Formula, Space group, Case, Method, Remark, Calculated bandgap [eV], experimental value
GaIn₈Si, "P1, #1", -, LDA, -, 0.00, -
NaMgFeF6, P321, -, HSE06, -, 5.22, -
AlCr₂Ta₂C₃, "P6₃/mmc, #194", -, MGGAC, -, 0.00, -
Ni₂MgO₄, "Cm, #8", -, HSE06, -, 0.00, -
AlCuV, "P4/nmm, #129", -, r2SCAN, -, 0.00, -
Sn₂AgMgSr, "I-4m2, #119", -, r2SCAN, -, 0.00, -
V₂ZnK₂O₇, "P4₂/mnm, #136", -, HSE06, -, 4.92, -
NiCaF₄, "C2/c, #15", -, HSE06, -, 6.11, -
CuAgSe₂, "P2₁/c, #14", -, HSE06, -, 0.84, -
Hg₂CdSe₃, "F222, #22", -, LDA, -, 0.00, -
Ba₈Ti₆O₂₁, "Pm, #6", -, r²SCAN+U+rVV10, -, 1.60, -
CuPdMgGe, "F-43m, #216", -, HSEsol, -, 0.00, -
Li4Be4AsP3, Imm2, -, HSE12, -, 2.26, -
PdSi₃P₄, "I-42m, #121", -, HSE06, -, 0.91, -
Lu₃O₄Br, "Cmcm, #63", -, HSE06, -, 5.72, -
calcium molybdenum oxide (CaMoO₄), "P2/c, #13", -, HSE06, -, 4.54, "CaMoO4 (tetragonal scheelite, I41/a): band gap = 4.5 eV (single crystal, optical absorption)"
ordered Cd₀.₂Zn₀.₈S₀.₆Te₀.₄, "R3m, #160", ε_biax = -0.75% in the (11-20) plane, r2SCAN, -, 0.82, -
PtSn₂HfSe₈, "P2/m, #10", -, rev-vdW-DF2, doubtful: the gap is so narrow that the bands may be crossed or inverted, 0.02, -
GaCuZr₄, "P4/mcc, #124", -, r2SCAN, -, 0.00, -
CsRbOsO4, I-4, -, PBEsol0, -, 3.36, -
ordered ZnTe₀.₈₇₅Se₀.₁₂₅, "F-43m, #216", -, HSE06, -, 1.87, -
Sn₃S₂Se₄, "P-3m1, #164", at the lattice parameters of Zr₃S₂Se₄, HLE17, -, 0.93, -
RhMn₃S₆, "R-3, #148", -, HSE06, -, 0.00, -
NiPd₂Sb₆, "P-31m, #162", "(10-10) surface, 11.4 Å thin film", HSE06, -, 0.00, -
Ru₃ScB₄, "Cmcm, #63", -, r2SCAN, -, 0.00, -
GeSiAsP, R3m, -, r²SCAN+rVV10, -, 0.35, -
AlLu, "Pm-3m, #221", +1.6% axial strain along [001] at fixed cross-section, PBEsol, -, 0.00, -
Rh₂Ni, "Cmcm, #63", -, HSE06, -, 0.00, -
CoYC, "P4₂/mmc, #131", -, HSE12s, -, 0.00, "band gap = 0 eV (a metal, no gap)"
ordered Li₂Sn₀.₅Si₀.₅S₃, "P1, #1", +4.5% axial strain along [100] at fixed cross-section, HSE06, -, 3.45, -
MgCa₃S₄, "P4/mmm, #123", -, HSE06, -, 3.40, -
Hg₇Se₅Te₂, "R3m, #160", -, PBEsol, -, 0.00, -